{"compound": "HgBr2Cl4", "space_group": "P2/m", "method": "PBE", "volume [Å³/atom]": 35.0}
{"compound": "rhombohedral YNaSe₂", "space_group": "R3̄m", "system": "-0.8% (0001) biaxial strain", "method": "PBEsol", "elastic constant C33 [GPa]": 60.95, "elastic constant C44 [GPa]": 23.95, "energy relative to the unstrained cell [meV/atom]": 1.072, "mean in-plane stress, positive in tension [GPa]": -0.804, "Poisson's ratio (Hill average)": 0.241, "longitudinal speed of sound in a polycrystal [km/s]": 4.184}
{"compound": "orthorhombic NiSc₆Si₃", "space_group": "Amm2", "method": "PBE", "density [g/cm³]": 3.58, "energy above competing phases [meV/atom]": 64, "cohesive energy [eV/atom]": 4.97, "states at Fermi level [per eV per atom]": 0.95}
{"compound": "LiNiF4", "space_group": "P21/c", "method": "r²SCAN+U", "volume [Å³/atom]": 10.1}
{"compound": "monoclinic Fe₂Mn₄ZnO₇", "space_group": "C2/m", "method": "r²SCAN+U", "volume [Å³/atom]": 10.6}
{"compound": "monoclinic NbTaLuLaO₈", "space_group": "P2", "system": "+2% (010) biaxial strain", "method": "AM05", "theoretical smallest direct gap [eV]": 3.645}
{"compound": "orthorhombic Mn₂CaF₆", "space_group": "Pmn2₁", "method": "r²SCAN+U", "formation energy [eV/atom]": -3.31}
{"compound": "B2 CuPd", "system": "uniaxially strained by +2% along [110]", "measured": "unstrained CuPd (Pm-3m): band gap 0 eV (metallic, no gap)", "method": "PBE", "theoretical band gap [eV]": 0.00}
{"compound": "half-Heusler ScPtSb", "space_group": "F-43m", "method": "PET-OMAD-S (machine-learned potential)", "volume [Å³/atom]": 21.0}
{"compound": "Ga3Sb2As", "space_group": "Cmc21", "method": "r²SCAN+rVV10", "volume [Å³/atom]": 26.4}
{"compound": "TaW2", "space_group": "P-3m1", "method": "LDA+SOC", "density of states within about 0.2 eV of the Fermi level [states/eV per atom]": 0.414, "mean Fermi velocity [10⁵ m/s]": 7.681}
{"compound": "tetragonal CuRhRuTa", "space_group": "P4mm", "system": "in the unit cell of TaRuRhAl", "method": "rev-vdW-DF2", "theoretical band gap [eV]": 0.00}